DFT results

[r2SCAN] orthorhombic ordered Ge0.25Si0.75 (space group Pmmn), -1.5% biaxial strain in the (001) plane: volume = 20.3 Å³/atom
[r2SCAN] D03 triiron silicide, at 300 K: frequency ω at which the normalized cumulative κL reaches 50% = 145 cm⁻¹, frequency ω at which the normalized cumulative κL reaches 90% = 270 cm⁻¹
[r2SCAN+U] Cu2FeF6 (space group P21/c): Cu-projected mean phonon frequency = 198 cm⁻¹, Fe-projected mean phonon frequency = 221 cm⁻¹, F-projected mean phonon frequency = 279 cm⁻¹
[r2SCAN] HfZr4Ge3 (space group I4/mcm), (112) surface: surface energy γ = 1.83 J/m^2
[r2SCAN+rVV10] cubic GaAs (110) on top of tetragonal CuInS2 (110): interfacial separation energy per unit area = 1.46 J/m^2, closest atomic contact across the interface = 2.34 angstrom, potential energy step across the interfacial dipole layer = -0.12 eV
[PBEsol] cubic Cu3SbS4 (space group P-43m): volume = 19.0 Å³/atom [experimental value: Cu3SbS4 (I-42m): volume = 19.49 Å³/atom (diffraction)]
[MACE-MPA-0 (machine-learned potential)] orthorhombic PbFe2HfO6 (space group Pmn21) (remark: not the ground state): compression modulus = 160 GPa
[r2SCAN with HSE06 band edges] orthorhombic disilicon dinitride oxide (space group Cmc21), H substitutional on O, in the growth that favours it most (remark: further charges may be stable): formation energy in the 0 charge state with the Fermi level at the valence band maximum = 3.19 eV, formation energy in the -1 charge state with the Fermi level at the valence band maximum = 6.80 eV